Calculated properties

| Formula | Symmetry | experiment | Functional | Volume [Å³ per atom] |
|---|---|---|---|---|
| TiNbGa2As2 | P4mm | - | PBEsol | 16.5 |
| Al₅As₄Sb | Imm2 | - | r²SCAN | 24.1 |
| Li₃In | I4/mmm | - | PBEsol | 17.8 |
| BaFe₂Se₃ | Pnma | volume 24.50 Å³/atom (5 K, diffraction) | MS2 | 24.9 |